Within r2SCAN meta-GGA, C2Hf3N4Ti3 in Cm is found to have a cell parameter a of 10.40 Å, a unit-cell parameter b of 3.134 Å and a unit-cell parameter c of 8.888 Å.
Within DFT-LDA, scheelite-type O4PbW is found to have a volume per atom of 14.2 Å3/atom. Experiment gives O4PbW (I41/a) a volume of 14.87 Å³/atom (1 K, diffraction).
AlB2 in P6/mmm was studied in DFT (PBEsol), where its bulk modulus B0 equals 190 GPa. As measured, it has a bulk modulus of 170 GPa.
BaI2 in Fm-3m was studied in r²SCAN+rVV10, where its volume per atom equals 46.7 Å3/atom. When BaI2 (Pnma) is measured, the volume is 42.18 Å³/atom (diffraction).
Within r²SCAN+rVV10, BiBr4O4Y3 in P4mm is found to have a bulk modulus B0 of 41 GPa.
vacancy-ordered double perovskite Rb2SnBr6 in Fm-3m (-1.5% biaxial strain in the (110) plane) was studied in DFT (PBEsol) (remark: doubtful), where its total (electronic + ionic) dielectric constant equals 8.7.
Within HSE06 hybrid DFT, Nb3S6Sb in P-62m is found to have a calculated band gap of 0.00 eV.
Ga2InO6Sc in R3 (under biaxial strain of +2.25% in the (0001) plane, other dimensions fixed) was studied in MACE-MPA-0 (machine-learned potential), where its energy relative to the unstrained structure equals 14.44 meV per atom and its average in-plane stress (tensile positive) equals 8.701 GPa.
Within DFT (PBE), rock-salt AgCl in Fm-3m (+3.38% shear strain between [110] and [001]) is found to have an energy relative to the unstrained structure of 0.497 meV per atom and a tangential stress of 0.212 GPa.
Within r2SCAN meta-GGA, GaTaTc6 in I4/mmm is found to have a heat of formation of -0.07 eV/atom.
LiPb in R-3m was studied in r²SCAN+rVV10, where its heat of formation equals -0.31 eV/atom. Experimentally, LiPb (β-brass type, Pm-3m) has a formation enthalpy of -61.2 kJ/mol, or -0.317 eV/atom (298 K).
wurtzite ZnTe in P63mc (at 4.5 GPa) was studied in DFT (PBEsol) (remark: doubtful), where its isotropically averaged linear thermal expansion coefficient (TEC) at 300 K equals 3.589 ×10⁻⁶ K⁻¹ and its linear thermal expansion coefficient perpendicular to the c axis at 300 K equals 3.564 ×10⁻⁶ K⁻¹. Experimentally, ZnTe (cubic, F-43m) at ambient pressure has a linear thermal expansion coefficient of 8.19 10⁻⁶/K (283 K). Experimentally, ZnTe (sphalerite, F-43m) at ambient pressure has a linear thermal expansion coefficient of 8.19 10⁻⁶/K (300 K).